Computed values

Q: What does r2SCAN's bands with HSE06's correction to the gap (without spin-orbit coupling) give for Li$_4$ZnP$_2$ in R3m (temperature: 300, carriers: holes, doping: 19)?
A: The computed band gap of the band structure used is 1.95 eV.

Task: estimate the PBEsol result for AuIn2 in Fm-3m (-3% biaxial strain in the (001) plane, other dimensions held).
Answer: electron-phonon resistivity at 300 K 5.9 micro-ohm cm
Experiment gives unstrained AuIn2 (Fm-3m) a resistivity of 8 μΩ cm (295 K, quoted from Jan et al.).

Q: What does r2SCAN give for AlH3 in R-3c?
A: The maximum phonon frequency ω$_{max}$ at the Gamma point (no NAC) is 2069 cm^-1, the lowest optic-mode frequency ω$_{opt}$,min is 332 cm^-1 and the frequency of H vibrating in phase with its periodic images is 1216 cm^-1.

Q: What does r2SCAN+rVV10 give for the (10$\bar{1}$) surface of ZrTa$_4$Si$_4$ in P2$_1$?
A: The work function Φ is 4.32 eV.

Task: estimate the LDA result for wurtzite mercuric telluride in P6$_3$mc.
Answer: volume 33.6 Å³ per atom
In experiments on HgTe (F-43m), the volume is 33.70 Å³/atom (diffraction).

Task: estimate the PBE result for SnSi$_5$ in P3m1.
Answer: stiffness matrix element C44 45.48 GPa, ν$_H$ 0.221, Vickers hardness H$_V$ from an empirical formula 7.721 GPa, longitudinal sound velocity v$_l$ (polycrystalline) 6.738 km s⁻¹, isotropic aggregate V$_S$ 4.030 km s⁻¹ and Debye characteristic temperature from elastic data 468.4 K

Q: What does r2SCAN give for Gd2Ta3CN4 in P63/mmc?
A: The highest magnetic moment on any atom is 6.87 Bohr magnetons, the μ_0M_s is 0.00 T, the magnitude of the spin polarisation P at the Fermi energy is 0.0 % and the energy advantage of parallel spin alignment over the best alternative arrangement is -2 meV per magnetic atom.

Q: What does HSE06 give for KTlS2 in I4/mcm?
A: The ΔE$_f$ is -0.69 eV per atom.

Q: What does r2SCAN+rVV10 give for Tl$_3$SbSe$_3$ in R3m?
A: The total magnetic moment per atom is 0.00 μB/atom.

Task: estimate the HSE06 result for LiMgAlF$_6$ in P312.
Answer: computed smallest valence-to-conduction band separation at the same k-point 10.07 eV and density ρ 2.97 g cm⁻³

Q: What does r2SCAN+rVV10 give for the (100) surface of LuRhBi in F-43m?
A: The work function Φ is 4.09 eV.

Task: estimate the PBEsol result for GaAlPSb in Pmm2 (ε_[010] = -2.4%, uniaxial).
Answer: d$_{max}$ from Sb to its first coordination shell 2.609 Å and mean strain normal to the load axis 0.594 %

Task: estimate the r2SCAN result for Er$_2$NiSb$_2$ in P4/nmm (remark: 4f moments left out).
Answer: total magnetic moment per atom 0.00 μB/atom

Q: What does SevenNet-0 (machine-learned potential) give for Ta2WCN2 in P3m1 (remark: without LO-TO splitting)?
A: The highest phonon wavenumber at q = 0 (without LO–TO splitting) is 727 cm^-1.

Q: What does r2SCAN give for Na3LuSb2F12 in P3?
A: The total magnetic moment per atom is 0.00 μB/atom.

Q: What does LDA give for BeInF3 in Pnma (compare: mixture)?
A: The computed LDA band gap is 2.50 eV.

Task: estimate the r2SCAN result for zircon-type yttrium orthophosphate (temperature: 300).
Answer: four-phonon (4ph) share of scattering among the phonons responsible for heat transport at 300 K from the Peierls–Boltzmann equation in r2SCAN 6 % and thermal-conductivity-weighted median phonon mean free path at 300 K from r2SCAN BTE calculations 46.0 nm

Q: What does r2SCAN+rVV10 give for Mg$_3$Br$_4$Cl$_2$ in Imma?
A: The total magnetic moment per atom is 0.00 μB/atom.

Q: What does r2SCAN+rVV10 give for AgGaP$_2$S$_6$ in P$\bar{3}$1c?
A: The density ρ is 3.50 g cm⁻³, the decomposition energy ΔE$_d$ (compound minus competing phases) is 10 meV per atom and the cohesion energy is 3.57 eV per atom.

Q: What does an optimally tuned hybrid (PBE-based) give for Re2Se3S in P-1?
A: The tuned short-range exact-exchange mixing parameter is 4.8 % and the Wannier spread Ω of the orbital used for tuning is 3.50 Å².

Task: estimate the r2SCAN result for Li$_5$Nb$_3$O$_6$F$_2$ in Cm (NM calculation).
Answer: density ρ 4.44 g cm⁻³ and cohesion energy 5.53 eV per atom

Task: estimate the PBE0 result for Mg$_4$SSe$_2$Te in P3m1.
Answer: computed lowest direct bandgap 3.110 eV

Task: estimate the HSE06 result for HgBe4Te5 in I-4.
Answer: computed band gap 2.54 eV

Q: What does GW (G0W0 from PBE) give for LaBi$_2$O$_4$Cl in P4/mmm?
A: The computed band gap is 1.91 eV.
Measurements on LaBi2O4Cl (P21/c) find a band gap of 2.79 eV (powder, optical absorption edge).